Calculated properties

ZrSnTe [P4/nmm, No. 129] | phonons alone in r2SCAN, at 300 K | electron λ_mfp (300 K, r2SCAN) 15.8 nm
ScAlCO [P6_3mc, No. 186] | r2SCAN | optical dielectric constant 7.02 | frequency of the lowest-lying optical mode 128 1/cm | highest phonon frequency at Γ with the non-analytical term correction 827 1/cm | refractive index for light polarised along the slowest principal axis 2.78 | max. principal BEC of Sc 4.06 e
Ca2CoTaO6 [R-3, No. 148], temperature: 300 | r2SCAN+U | largest eigenvalue of κ_lat (r2SCAN+U, phonon BTE, T = 300 K) 2.67 W/(m K) | r2SCAN+U BTE mean phonon thermal conductivity at 300 K neglecting phonon-isotope scattering 2.58 W/(m K) | r2SCAN+U average phonon linewidth-to-frequency ratio at 300 K 4.0 % | off-diagonal share of the phonon thermal conductivity at 300 K (Hubbard-corrected r2SCAN) 23 % | four-phonon scattering fraction for heat-carrying modes at 300 K from the Boltzmann transport equation with r2SCAN+U 25 % | Λ_50 (r2SCAN+U phonon BTE, 300 K) 1.6 nm
rock-salt TiN [Fm-3m] | PBEsol (remark: without LO-TO splitting) | highest Γ-point phonon frequency 536 1/cm
TaMo3 [P4/mmm, No. 123] | PBEsol | V/N 16 A^3/atom
wurtzite MgTe [P63mc], +1.5% biaxial strain in the (10-10) plane | GW (G0W0 from PBE) | calculated VBM–CBM gap 3.6 eV [measured: unstrained MgTe (β, wurtzite, P63mc): band gap = 3.49 eV (direct)]
orthorhombic SrSnO3 [Pnma, No. 62] | r2SCAN | ΔH_f -2.5 eV/atom
CoAg8O [P4/nmm, No. 129] | r2SCAN | theoretical density 9.84 g/cm³ | cohesion energy 3.21 eV/atom | D(E_F) 0.27 per eV per atom
Ba2SrZr3O9 [Pmm2] | HSEsol | calculated E_g^dir 5.023 eV
Li2SiO3 [Cmc2_1, No. 36] | HSE06 | calculated VBM–CBM gap 7.2 eV
WMoS2Se2 [P3m1], at 1.5 GPa | PBE | direction-averaged hole mass m_h (harmonic mean) 0.743 m₀
GeSSe [P3m1, No. 156], nanosheet, 1 layer thick | PET-MAD-S 1.6+D3(BJ) (machine-learned potential) | energy of cleavage 0.3 J/m2
D022 NbGa3 | r2SCAN | electronic DOS in a window of about ±0.2 eV centered on the Fermi energy 0.138 states/eV per atom | intraband plasma frequency ω_p (isotropic average) 2.127 eV | ħω_p,ab 2.054 eV | unscreened plasma frequency along c 2.267 eV | ⟨ρλ⟩ (orientational average) 52.69 10⁻¹⁶ Ω m² | basal-plane ρλ 61.93 10⁻¹⁶ Ω m²
Cu3I2Cl [Pnma, No. 62] | r2SCAN+rVV10 | ΔH_f -0.3 eV/atom
Ta2O5 [Cm, No. 8] | HSE06@PBE | calculated VBM–CBM gap 5.0 eV [measured: Ta2O5 (Amm2): band gap = 4.0 eV (powder, diffuse reflectance)]
LiRuIn2 [Fm-3m, No. 225] | PBE | theoretical density 8.08 g/cm³ | E_compound − E_competing phases 55 meV atom⁻¹ | cohesion energy 3.39 eV/atom | D(E_F) 0.52 per eV per atom